Computed values

Within optB86b-vdW, face-centered cubic Pb is found to have an elastic constant C33 of 52.9 GPa, an elastic constant C44 of 19.6 GPa and an elastic constant C66 of 19.6 GPa. When Pb (Fm-3m) is measured, the C44 is 14.4 GPa (single crystal, 293 K, adiabatic, vibrating rod resonance).

orthorhombic Ca2CuO3 (Immm) was studied in BEEF-vdW, where its elastic constant C33 equals 228 GPa, its elastic constant C44 equals 99.5 GPa and its elastic constant C66 equals 30.2 GPa.

Within DFT-PBEsol, tetragonal Ni2AuCd (P4/mmm) is found to have an elastic constant C33 of 170.0 GPa, an elastic constant C44 of 102.7 GPa, a Poisson's ratio (Hill average) of 0.376, a longitudinal speed of sound in a polycrystal of 4.220 km/s, a transverse speed of sound in a polycrystal of 1.879 km/s and an elastic Debye temperature of 262.3 K.

Within DFT-HSE06, tetragonal Ti6Si2C (P4/mmm) is found to have an elastic constant C33 of 197.2 GPa, an elastic constant C44 of 81.34 GPa, a Poisson's ratio (Hill average) of 0.298, a longitudinal speed of sound in a polycrystal of 7.603 km/s, a transverse speed of sound in a polycrystal of 4.076 km/s and an elastic Debye temperature of 555.6 K.

trigonal PbAg2Se2 (P-3m1) was studied in vdW-DF2, where its elastic constant C33 equals 63.38 GPa, its elastic constant C44 equals 12.17 GPa, its Poisson's ratio (Hill average) equals 0.360, its longitudinal speed of sound in a polycrystal equals 2.915 km/s, its transverse speed of sound in a polycrystal equals 1.362 km/s and its elastic Debye temperature equals 150.1 K.

rhombohedral La3S4 (R-3m) was studied in r2SCAN+rVV10, where its elastic constant C33 equals 36.63 GPa, its elastic constant C44 equals 5.26 GPa and its Poisson's ratio (Hill average) equals 0.332.

GdFeO3 (Pnma) was studied in vdW-DF3-opt2, where its elastic constant C33 equals 262 GPa, its elastic constant C44 equals 80.6 GPa and its elastic constant C66 equals 105 GPa.

tetragonal MgSc3In2 (P4/mmm) was studied in DFT-PBEsol, where its elastic constant C33 equals 81.98 GPa, its elastic constant C44 equals 66.35 GPa and its Poisson's ratio (Hill average) equals 0.298.

tetragonal Sr2RhZnN (P4/mmm) was studied in WC, where its elastic constant C33 equals 304.3 GPa, its elastic constant C44 equals 34.63 GPa, its Poisson's ratio (Hill average) equals 0.286, its longitudinal speed of sound in a polycrystal equals 4.926 km/s, its transverse speed of sound in a polycrystal equals 2.699 km/s and its elastic Debye temperature equals 324.7 K.

SnZrCl6 (R-3) was studied in DFT-PBEsol, where its elastic constant C33 equals 30.55 GPa, its elastic constant C44 equals 15.77 GPa, its Poisson's ratio (Hill average) equals 0.230, its longitudinal speed of sound in a polycrystal equals 2.984 km/s, its transverse speed of sound in a polycrystal equals 1.767 km/s and its elastic Debye temperature equals 193.5 K.

xenotime HoPO4 was studied in DFT-PBE, where its elastic constant C33 equals 357 GPa, its elastic constant C44 equals 72.4 GPa and its elastic constant C66 equals 19.7 GPa.

NbRh3 (Pm-3m) was studied in revTPSS, where its elastic constant C33 equals 448 GPa, its elastic constant C44 equals 207 GPa and its elastic constant C66 equals 207 GPa.

tetragonal Na2InBO4 (I-4) was studied in DFT-PBEsol, where its elastic constant C33 equals 80.93 GPa, its elastic constant C44 equals 59.34 GPa, its Poisson's ratio (Hill average) equals 0.331, its longitudinal speed of sound in a polycrystal equals 5.633 km/s, its transverse speed of sound in a polycrystal equals 2.830 km/s and its elastic Debye temperature equals 414.1 K.

trigonal IrRu4Ag (P3m1) was studied in DFT-PBEsol, where its elastic constant C33 equals 469.1 GPa, its elastic constant C44 equals 76.81 GPa, its Poisson's ratio (Hill average) equals 0.302, its longitudinal speed of sound in a polycrystal equals 5.713 km/s, its transverse speed of sound in a polycrystal equals 3.041 km/s and its elastic Debye temperature equals 419.9 K.

orthorhombic Ba4Ru3O10 (Cmce) was studied in DFT (LDA), where its elastic constant C33 equals 190 GPa, its elastic constant C44 equals 51.8 GPa and its elastic constant C66 equals 46.4 GPa.

trigonal V3Mo3Al2C4 (P-3m1) was studied in DFT-PBEsol, where its elastic constant C33 equals 371.2 GPa, its elastic constant C44 equals 148.6 GPa, its Poisson's ratio (Hill average) equals 0.243, its longitudinal speed of sound in a polycrystal equals 7.785 km/s, its transverse speed of sound in a polycrystal equals 4.538 km/s and its elastic Debye temperature equals 664.1 K.

Within DFT-PBEsol, tetragonal CsBe4Bi3 (P4/mmm) is found to have an elastic constant C33 of 45.61 GPa, an elastic constant C44 of 14.14 GPa, a Poisson's ratio (Hill average) of 0.329, a longitudinal speed of sound in a polycrystal of 2.669 km/s, a transverse speed of sound in a polycrystal of 1.348 km/s and an elastic Debye temperature of 155.6 K.

Within optB86b-vdW, Mg2NbPd3 (P4/mmm) is found to have an elastic constant C33 of 157.8 GPa, an elastic constant C44 of 82.73 GPa, a Poisson's ratio (Hill average) of 0.303, a longitudinal speed of sound in a polycrystal of 5.059 km/s, a transverse speed of sound in a polycrystal of 2.691 km/s and an elastic Debye temperature of 356.8 K.

Within OFR2, Er (P63/mmc) is found to have an elastic constant C33 of 92.9 GPa, an elastic constant C44 of 30.4 GPa and an elastic constant C66 of 31.4 GPa. As measured, it has a C33 of 85.54 GPa (hexagonal, single crystal, 298 K) and a C44 of 27.53 GPa (hcp, 300 K).

tetragonal LaRuOsSi2 (I-4m2) was studied in DFT-HSE06, where its elastic constant C33 equals 178.8 GPa, its elastic constant C44 equals 84.26 GPa, its Poisson's ratio (Hill average) equals 0.226, its longitudinal speed of sound in a polycrystal equals 5.315 km/s, its transverse speed of sound in a polycrystal equals 3.161 km/s and its elastic Debye temperature equals 399.7 K.

Fr3HCl2 (P-3m1) was studied in DFT-HSE06, where its elastic constant C33 equals 16.74 GPa, its elastic constant C44 equals 8.11 GPa, its Poisson's ratio (Hill average) equals 0.274, its longitudinal speed of sound in a polycrystal equals 1.947 km/s, its transverse speed of sound in a polycrystal equals 1.086 km/s and its elastic Debye temperature equals 102.9 K.

Ca(OH)2 (P-3m1) was studied in vdW-DF2, where its elastic constant C33 equals 36.8 GPa, its elastic constant C44 equals 10.9 GPa and its elastic constant C66 equals 34.7 GPa. As measured, Ca(OH)2 (P-3m1) has a C33 of 33.6 GPa (single crystal, Brillouin scattering), a C44 of 12 GPa (portlandite, single crystal, Brillouin spectroscopy) and a C66 of 35 GPa (portlandite, single crystal, Brillouin spectroscopy).

Within DFT-HSE06, tetragonal TlHBr2 (I4/mcm) is found to have an elastic constant C33 of 15.69 GPa, an elastic constant C44 of 4.71 GPa, a Poisson's ratio (Hill average) of 0.310, a longitudinal speed of sound in a polycrystal of 2.032 km/s, a transverse speed of sound in a polycrystal of 1.066 km/s and an elastic Debye temperature of 115.0 K.

Within DFT-PBEsol, trigonal PbGe7 (P3m1) is found to have an elastic constant C33 of 112.8 GPa, an elastic constant C44 of 26.90 GPa, a Poisson's ratio (Hill average) of 0.280, a longitudinal speed of sound in a polycrystal of 4.050 km/s, a transverse speed of sound in a polycrystal of 2.238 km/s and an elastic Debye temperature of 254.4 K.

Ac2SeTeH2 (P-3m1) was studied in DFT-HSE06, where its elastic constant C33 equals 104.9 GPa, its elastic constant C44 equals 45.67 GPa, its Poisson's ratio (Hill average) equals 0.222, its longitudinal speed of sound in a polycrystal equals 3.920 km/s, its transverse speed of sound in a polycrystal equals 2.344 km/s and its elastic Debye temperature equals 269.8 K.

Mg2HgZnS4 (I-42m) was studied in DFT-PBEsol, where its elastic constant C33 equals 75.96 GPa, its elastic constant C44 equals 28.84 GPa, its highest zone-centre vibration of the computed cell equals 347.7 cm⁻¹, its Poisson's ratio (Hill average) equals 0.354, its longitudinal speed of sound in a polycrystal equals 4.685 km/s and its transverse speed of sound in a polycrystal equals 2.230 km/s.

chalcopyrite CdGeAs2 (I-42d) was studied in B3LYP, where its elastic constant C33 equals 74.7 GPa, its elastic constant C44 equals 39.3 GPa and its elastic constant C66 equals 35.5 GPa. Experiment gives CdGeAs2 (I-42d) a C33 of 83.4 GPa (tetragonal, single crystal, 298 K), a C44 of 43.2 GPa (single crystal) and a C66 of 42.3 GPa (single crystal).

B1 CsH was studied in LAK, where its elastic constant C33 equals 28.2 GPa, its elastic constant C44 equals 4.6 GPa and its elastic constant C66 equals 4.6 GPa.

Within DFT-PBEsol, hexagonal Zr4AlC2P (P-6m2) is found to have an elastic constant C33 of 257.8 GPa, an elastic constant C44 of 111.7 GPa, a Poisson's ratio (Hill average) of 0.230, a longitudinal speed of sound in a polycrystal of 6.994 km/s, a transverse speed of sound in a polycrystal of 4.141 km/s and an elastic Debye temperature of 539.7 K.

Within DFT (LDA), RbLiHgTe2 (I-4m2) (on the lattice of CsLiHgTe2) is found to have an elastic constant C33 of 30.29 GPa, an elastic constant C44 of 6.45 GPa, a Poisson's ratio (Hill average) of 0.286, a longitudinal speed of sound in a polycrystal of 2.336 km/s, a transverse speed of sound in a polycrystal of 1.278 km/s and an elastic Debye temperature of 135.3 K.

Within DFT-HSE06, cubic V3Si is found to have an elastic constant C33 of 312 GPa, an elastic constant C44 of 64.3 GPa and an elastic constant C66 of 64.3 GPa. Measurements on it find a C44 of 80.99 GPa (A15, single crystal, 298 K).

Within RPBE, orthorhombic Zn4Si2O7(OH)2·H2O (Imm2) is found to have an elastic constant C33 of 109 GPa, an elastic constant C44 of 17.5 GPa and an elastic constant C66 of 24.3 GPa.